First-principles data

Hf1 I6 K2 (P-3)
functional: rev-vdW-DF2
mean atomic volume: 41.1 Å^3/atom

NbMoCo6 (P-6m2)
functional: r2SCAN
mean atomic volume: 11.4 Å^3/atom

Ba8PbP4 (I-4)
functional: r2SCAN
mean atomic volume: 38.5 Å^3/atom

As1 Ba1 Fe2 P1 (I4mm)
functional: r2SCAN
mean atomic volume: 20.4 Å^3/atom

ICl (iodine(I) chloride) (P4/mnc), no spin
functional: r2SCAN+D4
mean atomic volume: 36.9 Å^3/atom
lab value: ICl (P21/c): volume 35.72 Å³/atom (diffraction)

KTaO3 (Pm-3m)
functional: r2SCAN
mean atomic volume: 12.7 Å^3/atom
lab value: volume 12.69 Å³/atom (298 K, diffraction)

AuI (P-6m2)
functional: r2SCAN
mean atomic volume: 40.2 Å^3/atom
lab value: AuI (P42/ncm): volume 32.48 Å³/atom (diffraction)

Ba1 La1 O4 Sc1 (P21)
functional: r2SCAN
mean atomic volume: 15.7 Å^3/atom